Task: estimate the PET-MAD-S 1.6 (machine-learned potential) result for trigonal magnesium carbonate (P321) (-1% uniaxial strain along [0001]).
Answer: average κL at 300 K 9.045 W/(m K), lattice thermal conductivity κ⊥ (normal to c) at 300 K 9.659 W/(m K), lattice thermal conductivity parallel to c (300 K) 7.816 W/(m K) and average κL at 300 K (isotopically pure) 9.137 W/(m K)
In experiments on unstrained MgCO3 (magnesite, R-3c), the thermal conductivity is 5.83 W/(m K) (polycrystal, 298 K, average over crystal orientations), the thermal conductivity is 5.82 W/(m K) (298 K, natural) and the thermal conductivity is 5.83 W/(m K).

Q: What does PET-OMAD-S (machine-learned potential) give for tetragonal NaCuO (I4/mmm)?
A: The average κL at 300 K is 3.636 W/(m K), the lattice thermal conductivity κ⊥ (normal to c) at 300 K is 3.838 W/(m K), the lattice thermal conductivity parallel to c (300 K) is 3.232 W/(m K) and the average κL at 300 K (isotopically pure) is 3.657 W/(m K).

Task: estimate the PET-MAD-S 1.6 (machine-learned potential) result for hexagonal Ge3Sn (P-6m2) (remark: metallic, and in good metals electrons carry most of the heat; the lattice part leaves out scattering by electrons, so may be too high).
Answer: average κL at 300 K 16.82 W/(m K), lattice thermal conductivity κ⊥ (normal to c) at 300 K 19.41 W/(m K), lattice thermal conductivity parallel to c (300 K) 11.66 W/(m K) and average κL at 300 K (isotopically pure) 18.14 W/(m K)

Task: estimate the PET-OMat-S+D3(BJ) (machine-learned potential) result for tetragonal Zn2SnGeN4 (I-4) (-0.5% uniaxial strain along [001]).
Answer: average κL at 300 K 41.53 W/(m K), lattice thermal conductivity κ⊥ (normal to c) at 300 K 41.45 W/(m K), lattice thermal conductivity parallel to c (300 K) 41.70 W/(m K) and average κL at 300 K (isotopically pure) 45.17 W/(m K)

Q: What does PET-MAD-S 1.6+D3(BJ) (machine-learned potential) give for cubic Na8SeS3 (Pm-3m)?
A: The average κL at 300 K is 5.295 W/(m K) and the average κL at 300 K (isotopically pure) is 5.336 W/(m K).

Task: estimate the PET-MAD-S 1.6 (machine-learned potential) result for cubic spinel zinc germanate (Fd-3m).
Answer: average κL at 300 K 11.52 W/(m K) and average κL at 300 K (isotopically pure) 11.80 W/(m K)

Q: What does DFT-r2SCAN give for anatase titanium dioxide?
A: The average κL at 300 K is 12.16 W/(m K), the lattice thermal conductivity κ⊥ (normal to c) at 300 K is 14.56 W/(m K) and the average κL at 300 K (isotopically pure) is 12.20 W/(m K).
In experiments on TiO2 (I41/amd), the thermal conductivity is 13.9 W/(m K) (film, 345 nm, in the basal plane, 295 K, beam-offset time-domain thermoreflectance). In experiments on TiO2 (anatase, I41/amd), the thermal conductivity is 5.7 W/(m K) (300 nm polycrystalline sputtered film, through-thickness, electrical conductivity below 3 S/m, pulsed light heating thermoreflectance).